| formula | symmetry | system | measured | method | remark | V/N [Å³ per atom] |
|---|---|---|---|---|---|---|
| zincblende AlP | - | +1% (001) biaxial strain | - | rSCAN | - | 20.7 |
| SrEu(SO3)2 | Pm, #6 | - | - | r2SCAN meta-GGA | - | 14.0 |
| PCl3·H2O | P21, #4 | - | - | r²SCAN+D4 | - | 20.4 |
| GaAl5As6 | Pmm2, #25 | - | - | r2SCAN meta-GGA | - | 22.9 |
| ordered SnTe0.25Se0.75 | Pm-3m, #221 | - | - | DFT (PBE) | - | 29.1 |
| ThAuGa | P63mc, #186 | - | - | r2SCAN meta-GGA | - | 22.8 |
| ordered Sc0.5In0.5N | R3m, #160 | -0.8% (0001) biaxial strain | - | DFT (PBEsol) | - | 14.7 |
| YHg | Pm-3m, #221 | - | volume 24.96 Å³/atom (diffraction) | DFT (PBEsol) | - | 24.6 |
| Hf2CN | P4/mmm, #123 | - | - | PET-OMAD-S (machine-learned potential) | - | 11.8 |
| Nb3N4 | Amm2, #38 | - | - | DFT (PBEsol) | - | 10.3 |
| CuNiAl2 | Fm-3m, #225 | - | - | DFT-LDA | - | 11.9 |
| Ru2Ge3 | I4/mmm, #139 | - | Ru2Ge3 (Pbcn): volume 15.11 Å³/atom (diffraction) | DFT (PBEsol) | - | 14.3 |
| Hf | Fm-3m | - | Hf (P63/mmc): volume 22.35 Å³/atom (diffraction) | PET-OMAD-S (machine-learned potential) | - | 21.6 |
| antifluorite Mg2Si | - | -0.8% (001) biaxial strain | unstrained Mg2Si (Fm-3m): volume 21.34 Å³/atom (diffraction) | DFT-LDA | - | 20.2 |
| LuOF | F-43m, #216 | - | - | r²SCAN+rVV10 | - | 12.2 |
| 3C-SiC | F-43m, #216 | +0.8% uniaxial deformation along [110] | unstrained SiC (F-43m): volume 10.35 Å³/atom (diffraction) | PET-MAD-S 1.6 (machine-learned potential) | - | 10.4 |
| alpha-quartz BeF2 | P3121 | - | volume 11.21 Å³/atom (100 K, diffraction) | r2SCAN meta-GGA | doubtful | 10.8 |
| Zr3NbN4 | Cmmm, #65 | - | - | DFT (PBE) | - | 11.8 |
| Ga2AlP2Sb | Cm | - | - | vdW-DF | - | 24.9 |
| Be | P63/mmc, #194 | - | volume 8.11 Å³/atom (diffraction) | DFT (PBEsol) | - | 7.9 |
| Rb2SnAs2 | Ibam, #72 | - | volume 36.15 Å³/atom (diffraction) | r²SCAN+rVV10 | - | 35.9 |
| AlMoO3 | R-3, #148 | - | - | r²SCAN+U+rVV10 | - | 10.1 |
| PbSb2O6-type CaSb2O6 | P-31m, #162 | - | volume 13.27 Å³/atom (294 K, diffraction) | DFT (PBE) | - | 14.0 |
| K2Cu3FeS4 | P42/nnm, #134 | - | - | r2SCAN meta-GGA | - | 19.4 |